{"compound": "cubic intermetallic YAg2In", "space_group": "Fm-3m, #225", "method": "r2SCAN meta-GGA", "density [g/cm³]": 8.29, "decomposition energy (negative if stable) [meV atom⁻¹]": -25, "cohesion energy [eV per atom]": 3.47, "electronic density of states at the Fermi level N(EF) [per eV per atom]": 0.34}
{"compound": "monoclinic Na5VO4(SO4)", "space_group": "P2_1, #4", "method": "r2SCAN meta-GGA", "magnetic moment per atom [μB/atom]": 0.00}
{"compound": "monoclinic mercury zinc sulfide HgZn3S4", "space_group": "Pm, #6", "system": "point defect Sb_S (site 3 of 4), biaxially strained by +2% in the (010) plane ({11-20} in parent hexagonal indices), 1 out of 16 replaced", "method": "PET-OMat-S (machine-learned potential)", "substitution energy [eV]": 2.58}
{"compound": "RbBe2F5", "space_group": "P31m", "method": "r2SCAN meta-GGA", "max. k_t² [%]": 3.3, "maximum longitudinal piezoelectric coefficient d33 [pC/N]": 6.9, "maximum longitudinal piezoelectric stress coefficient [C/m2]": 0.18, "maximum effective transverse piezoelectric coefficient e31,f [C/m2]": 0.11, "g33,max [mV m/N]": 183.2, "maximum energy harvesting figure of merit e31,f²/ε [GPa]": 0.3}
{"compound": "CsLiCdS2", "space_group": "I-4m2", "method": "r2SCAN meta-GGA", "volume [A^3/atom]": 25.9}
{"compound": "rock salt LaP", "space_group": "Fm-3m, #225", "method": "PET-OMAD-S (machine-learned potential)", "longitudinal wave speed cL in a polycrystal [km/s]": 4.247, "vt (polycrystal) [km/s]": 1.961, "θD^el [K]": 219.4}
{"compound": "rhombohedral NaN3", "method": "MACE-MPA-0+D3(BJ) (machine-learned potential)", "stiffness matrix element C44 [GPa]": 15.07, "νH": 0.300, "longitudinal wave speed cL in a polycrystal [km/s]": 5.581, "vt (polycrystal) [km/s]": 2.984, "θD^el [K]": 398.7}
{"compound": "tetragonal intermetallic CePt4Al4", "space_group": "I4/m, #87", "method": "r2SCAN meta-GGA", "ΔHf [eV per atom]": -1.01}
{"compound": "tetragonal titanium manganese nickel carbide Ti2Mn3NiC", "space_group": "P4/mmm, #123", "method": "r2SCAN meta-GGA", "volume [A^3/atom]": 12.3}
{"compound": "ilmenite-type LiAsO3", "space_group": "R-3", "method": "r2SCAN meta-GGA", "ΔHf [eV per atom]": -1.72}
{"compound": "tetragonal intermetallic Ho2Au", "space_group": "I4/mmm, #139", "method": "r2SCAN meta-GGA", "remark": "4f moments left out; the magnetic order is undecided", "site magnetic moment (max.) [μ_B]": 0.21, "Js [T]": 0.00, "Fermi-level spin polarization magnitude [%]": 0.0, "energy by which FM order is favored over the best competing order [meV per magnetic atom]": -4}
{"compound": "triclinic calcium hafnium tantalum oxide Ca2Hf3Ta2O13", "space_group": "P1, #1", "method": "HSE06 hybrid DFT", "calculated Eg [eV]": 5.42}
{"compound": "tetragonal ErSbTe", "space_group": "P4/nmm, #129", "method": "DFT (PBE)", "ΔHf [eV per atom]": -1.05}
{"compound": "rhombohedral Hf2TiCS2", "space_group": "R3m, #160", "method": "r2SCAN meta-GGA", "density [g/cm³]": 8.94, "cohesion energy [eV per atom]": 6.68, "electronic density of states at the Fermi level N(EF) [per eV per atom]": 0.083}
{"compound": "AlB2-type WB2", "space_group": "P6/mmm", "method": "r2SCAN meta-GGA", "volume [A^3/atom]": 8.8, "observed": "volume 8.03 Å³/atom (diffraction)"}
{"compound": "Fe2RhCo", "space_group": "P4/mmm", "method": "DFT (PBEsol)", "longitudinal wave speed cL in a polycrystal [km/s]": 6.069, "vt (polycrystal) [km/s]": 3.125, "θD^el [K]": 453.8}
{"compound": "rhombohedral Si2C2O", "space_group": "R-3m, #166", "method": "DFT (PBE)", "ΔHf [eV per atom]": -0.73}
{"compound": "tetragonal intermetallic TaNb3", "space_group": "P4/mmm, #123", "method": "DFT (PBE)", "electronic DOS in a window of about ±0.2 eV centered on the Fermi energy [states/eV per atom]": 1.475, "average electron speed at the Fermi level [10⁵ m/s]": 4.846}
{"compound": "RbAuCl3", "space_group": "C2/m", "method": "HSEsol", "magnetic moment per atom [μB/atom]": 0.00}
{"compound": "cubic cesium silver scandium bromide Cs2AgScBr6", "space_group": "Fm-3m, #225", "method": "HSE06 hybrid DFT", "calculated Eg [eV]": 4.13}
{"compound": "CaFeO2Br", "space_group": "Cmcm", "method": "r²SCAN+rVV10", "ΔHf [eV per atom]": -2.21}
{"compound": "tetragonal lithium gold bromide LiAu2Br4", "space_group": "P-42m, #111", "method": "r2SCAN meta-GGA", "signed spin polarisation of the current (majority +, minority −) [%]": 0.0, "smallest principal plasma frequency [eV]": 0.49, "highest plasma energy ħω_p calculated with r2SCAN [eV]": 3.45, "ρλ product [10⁻¹⁶ Ω m²]": 68.4, "ρ0λ along the optimal transport axis [10⁻¹⁶ Ω m²]": 24.9, "ρλ figure of merit along the least favorable axis [10⁻¹⁶ Ω m²]": 544.6}
{"compound": "monoclinic HfPtS2Se2", "space_group": "Pm, #6", "system": "atomically thin sheet, 2 monolayers", "method": "MACE-MPA-0+D3(BJ) (machine-learned potential)", "cleaving energy [J m⁻²]": 0.58}
{"compound": "cubic SrHF", "space_group": "F-43m, #216", "system": "-0.75% equibiaxial strain in (001)", "method": "HSE06@PBE", "calculated Eg [eV]": 5.84}
{"compound": "monoclinic Bi2Sb2SeTe5", "space_group": "Pm, #6", "system": "atomically thin sheet, 3 monolayers", "method": "PBE+D3(BJ)", "cleaving energy [J m⁻²]": 0.42}
{"compound": "tetragonal BaMnAsH", "space_group": "P4/nmm, #129", "system": "double counting: following, kelvin: 600", "method": "PBEsol+DMFT at 600 K", "share of the density of states projected onto magnetic ions at the poorer gap edge in dynamical mean-field theory (0 if there is no gap or a wide band sets it) [%]": 27}
{"compound": "U2ReC2", "space_group": "I4/mmm", "method": "r2SCAN meta-GGA", "density [g/cm³]": 15.19, "cohesion energy [eV per atom]": 6.92, "electronic density of states at the Fermi level N(EF) [per eV per atom]": 1.07}
{"compound": "hexagonal molybdenum chloride MoCl3", "space_group": "P-62m, #189", "method": "r²SCAN+rVV10", "ΔHf [eV per atom]": -1.25, "observed": "MoCl3 (phase not stated): formation enthalpy -92.5 kcal/mol (298 K)"}
{"compound": "tetragonal intermetallic ScCu2", "space_group": "I4/mmm, #139", "method": "optB86b-vdW", "calculated Eg [eV]": 0.00}
{"compound": "Cu2CdO2", "space_group": "I41/amd", "method": "HSE06 hybrid DFT", "magnetic moment per atom [μB/atom]": 0.00}
{"compound": "TiTa4C5", "space_group": "C2/m", "method": "r²SCAN+rVV10", "magnetic moment per atom [μB/atom]": 0.00}
{"compound": "cubic lithium hydride LiH", "space_group": "Fm-3m, #225", "system": "uniaxial strain ∥ [110]: +1.5%", "method": "PBE+D3(BJ)", "softest optical mode frequency at q = 0 (negative if unstable) [1/cm]": 651.6}